First-principles data

| Compound | Space group | System | Functional | Remark | Result | experimental value |
|---|---|---|---|---|---|---|
| TiN(100) (Fm-3m) covered by LaPt2(100) (Fd-3m) | - | - | r²SCAN+rVV10 | - | work of interfacial separation 1.62 J/m2; smallest cross-interface atomic separation 2.16 Å; ΔΦ (film relative to the substrate) 1.14 eV | - |
| SbAlO2S | P4mm, tetragonal | - | r2SCAN | - | cell volume per atom 14.7 Å³/atom | - |
| Au2Bi | Fd-3m, cubic | holes | r²SCAN with spin–orbit coupling | The undoped crystal's own electrons and holes change the coefficient by 10 μV/K or more up to 10²¹ per cm³ at 300 K, up to 10²¹ at 600 K and up to 10²¹ at 900 K, and the second set's often at heavier doping and lower temperature too. Those values, of which some even have their sign reversed, hang on the overlap, and on giving electrons and holes the same relaxation time. r2SCAN can close a real gap | Seebeck coefficient α for a doping density of 1e+18/cm³ at 300 K 0 uV/K; Seebeck coefficient α for a doping density of 1e+19/cm³ at 300 K 0 uV/K; Seebeck coefficient α for a doping density of 1e+20/cm³ at 300 K 0 uV/K; Seebeck coefficient α for a doping density of 1e+21/cm³ at 300 K 1 uV/K | - |
| Al5P2Sb2As | P1 | - | vdW-DF-C09 | - | cell volume per atom 24.7 Å³/atom | - |
| FeSbO3 | R3m | - | r²SCAN+U+rVV10 | - | maximum local moment m_max 3.88 Bohr magnetons; spontaneous magnetization 0.00 T; min(E_non-FM) − E_FM -200 meV per magnetic atom | - |
| Mg3Ag5 | P4/mmm, tetragonal | - | r2SCAN | - | cell volume per atom 17.8 Å³/atom | - |
| C18H24N4O8S2 | P-1, triclinic | - | r²SCAN+rVV10 | - | C11 28.8 GPa; C12 16.3 GPa; C13 15.6 GPa; C22 24.9 GPa; C23 11.1 GPa; C33 26.4 GPa | - |
| CsPHSe3 | C2/m, monoclinic | - | r²SCAN+rVV10 | - | average Cs Bader charge 0.81 e; average P Bader charge 0.46 e; average H Bader charge 0.14 e; average Se Bader charge -0.47 e | - |
| LuAuIn | P31m, trigonal | Ga_Au (next to 3 In and 6 Lu), on 1 of 9 sublattice sites | optPBE-vdW | - | mean density of states in a window of roughly ±0.4 eV centred on E_F 0.386 states/eV per atom | - |
| zinc-blende GaN | F-43m, cubic | (110) in-plane biaxial strain of +3% | PBEsol | without LO-TO splitting | highest optical phonon frequency at Γ 516 1/cm | unstrained GaN (F-43m): highest zone-centre phonon = 552 cm⁻¹ |
| Ba2AgZn2 | C2/m, monoclinic | - | r2SCAN | - | σ_abs/V for a small spherical nanoparticle in water at λ = 400–700 nm 42 μm²/μm³; σ_abs/V for a small spherical nanoparticle in water at λ = 700–1350 nm 5.3 μm²/μm³ | - |
| Sn3GeO4 | P1, triclinic | - | HSE06 | - | calculated energy band gap 2.31 eV | - |